Reported measurements

compound, source, value [kJ/mol]
"AlNi3 (Pm-3m, polycrystal, 1564 K): Partial molar enthalpy of mixing of Al in γ'-(Ni,Pt)3Al with 10.0 at.% Pt replacing Ni (24.2 at.% Al) at 1564 K, per mole of Al, relative to pure liquid Al; negative is exothermic", experimental, -201.9
"SiO2 (P3121, 298 K): Enthalpy of transition from alpha-quartz (P3121) to low cristobalite (P41212) at 298 K, per mole of SiO2, as H(cristobalite) minus H(quartz); positive means cristobalite lies higher", experimental, 2.84
"HfO2 (P21/c, powder): Enthalpy of the monoclinic (P21/c) to tetragonal (P42/nmc) transition of HfO2 at its high transition temperature, H(tetragonal) minus H(monoclinic), per mole of HfO2; positive means the tetragonal phase lies higher (uncertainty 0.7 kJ/mol)", experimental, 8.4
"BaTiO3 (P4mm): Interaction parameter of the enthalpy of mixing of BaTiO3 with SrTiO3 across the (Ba,Sr)TiO3 solid solution (positive means endothermic mixing; uncertainty 3.8 kJ/mol)", experimental, 8.5
"Al2O3 (R-3c, powder): Enthalpy of segregation of dilute Y from the bulk of alpha-Al2O3 to cation sites at its free surface, per mole of Y, estimated between 1700 and 1900 °C at 160 wt ppm Y (negative means that Y has a lower enthalpy at the surface than in the bulk)", experimental, -44
"Hf (P63/mmc): Activation energy for diffusion of interstitial nitrogen in hcp α-Hf, from an Arrhenius fit at 823-1123 K with D0 = 5.5e-7 m2/s (±1 kJ/mol; positive is the barrier to migration, per mole of N)", experimental, 228
"Al2O3 (R-3c, powder): Enthalpy of segregation of dilute Y from the bulk of alpha-Al2O3 to its free surface, per mole of Y: the most negative end of an estimated range of -23 to -43 kJ/mol (negative means that Y has a lower enthalpy at the surface than in the bulk)", experimental, -43
"ZnO (P63mc, powder, wurtzite to rock salt, 298.15 K): standard enthalpy of the wurtzite-to-rock-salt transformation at 298.15 K, per mol ZnO", experimental, 11.7
"Bi2Se3 (R-3m, 298 K): Heat released on forming Bi2SeTe2 (two thirds of Se replaced by Te) from Bi2Se3 and Bi2Te3 at 298 K, per mole of formula units; this is minus the mixing enthalpy, so a positive value means exothermic mixing", experimental, 2.3
"Cu (Fm-3m, polycrystal): Gibbs energy of grain-boundary segregation of Bi in Cu, per mole of Bi, for exchanging a Bi atom in the bulk with a Cu atom in the boundary (negative favours the boundary), from a prewetting-model fit to Auger data for 7-150 at. ppm Bi at 400-1050 degC", experimental, -55
"NaI (Fm-3m): Mixing-enthalpy parameter of rock-salt NaI-NaBr mixed crystals, equal to four times the excess enthalpy at 50% Br, per mole of formula units; positive means mixing is endothermic; from a thermodynamic fit to experimental data", experimental, 9.8
"NaNbO3 (R-3, powder): Enthalpy of Li-free ilmenite NaNbO3 (x = 0 end of Na1-xLixNbO3) above the stable orthorhombic perovskite NaNbO3, per mole of formula units; positive means the ilmenite is metastable (uncertainty 1.3 kJ/mol)", experimental, 5.5
"TiAl (P4/mmm, polycrystal): Arrhenius activation energy (a positive barrier) for interdiffusion of Ta solute in single-phase gamma-TiAl with 54 at.% Al, averaged over about 1 to 4 at.% Ta replacing Ti, between 1200 and 1300 degC", experimental, 271
"ZrO2 (Fm-3m, powder): Enthalpy of the monoclinic (P21/c) to cubic fluorite transition of ZrO2, H(cubic) minus H(monoclinic) per mole of ZrO2, +/-2.2; positive means the monoclinic phase lies lower. Derived for pure ZrO2 from heats of solution of stabilized cubic zirconias", experimental, 13.5
"CaMg(CO3)2 (R-3, powder, ordered to cation-disordered dolomite, 358 K): enthalpy of cation disordering, per mol of cations (lower limit)", experimental, 6.97
"AlNi3 (Pm-3m, polycrystal, 1522 K): Partial molar enthalpy of mixing of Ni in γ'-(Ni,Pt)3Al with 18.1 at.% Pt replacing Ni (24.0 at.% Al) at 1522 K, per mole of Ni, relative to pure solid Ni; positive is endothermic", experimental, 6.1
"Al (Fm-3m): Heat of solution of Si in solid fcc Al, per mole of Si, relative to diamond-cubic Si (positive = dissolving absorbs heat), from the temperature dependence of the solubility, 0.14 at% at 623 K to 0.86 at% at 773 K", experimental, 47.7
"NaNbO3 (R-3, powder): Enthalpy of ilmenite LiNbO3 (all Na replaced by Li, x = 1 end of Na1-xLixNbO3) above the stable lithium-niobate-type LiNbO3, per mole of formula units; positive means the ilmenite is metastable (uncertainty 4.1 kJ/mol)", experimental, 9.8
"ZnO (Fm-3m, rock salt to wurtzite, 302.75 K): ZnO(rock salt) -> ZnO(wurtzite), per mole of ZnO", experimental, -11.7
"Y2O3 (Ia-3, powder): Enthalpy of the transition of Y2O3 from cubic C-type (Ia-3) to monoclinic B-type (C2/m), H(B) minus H(C) per mole of Y2O3; positive means the monoclinic phase lies higher. Obtained with the Clausius-Clapeyron equation from the measured high-pressure, high-temperature phase boundary, not by calorimetry", experimental, 12.83
"BaTiO3 (P63/mmc, 6-layer polytype): Standard enthalpy of hydrating the oxygen vacancies that compensate Sc acceptors in hexagonal BaTi0.8Sc0.2O2.9 (H2O gas + O vacancy + lattice O to two OH), per mole of water; negative is exothermic", experimental, -108
"SiO2 (C2/c, powder, 298 K): Enthalpy of alpha-cristobalite (P41212) above alpha-quartz at 298 K, per mole of SiO2. The same table puts coesite (C2/c) 2.93 kJ/mol above alpha-quartz, so changing coesite to cristobalite leaves the enthalpy almost unchanged (about -0.1 kJ/mol)", experimental, 2.84
"SiO2 (P41212, powder, 298 K): Enthalpy of alpha-cristobalite (P41212) minus that of alpha-quartz (P3221) at room temperature, per mole of SiO2; positive means that quartz is lower, so changing cristobalite to quartz releases this heat", experimental, 2.64
"BaTiO3 (P4mm): Interaction parameter of the enthalpy of mixing of BaTiO3 with SrTiO3 in (Ba,Sr)TiO3 solid solutions, 8.5 ± 3.8 kJ/mol; positive means that mixing is endothermic", experimental, 8.5
"InAs (F-43m, 773 K): Regular-solution interaction parameter of InPxAs1-x at 773 K (the xi function, mixing enthalpy from InAs and InP divided by x(1-x)), nearly independent of composition; positive means that mixing is endothermic", experimental, 2.2
"SiO2 (P3121, powder, moganite, monoclinic I2/a, 298 K): enthalpy of moganite relative to quartz at 298 K, moganite higher", experimental, 3.4
"Ca2SiO4 (Pnma, powder, 1698 K): Enthalpy absorbed per mole of Ca2SiO4 when the orthorhombic alpha'H form turns into the hexagonal/trigonal alpha form on heating near 1425 C (positive: alpha lies higher). This is only the last step of the sequence gamma -> alpha'L -> alpha'H -> alpha, not the whole gamma-to-alpha difference", experimental, 14.184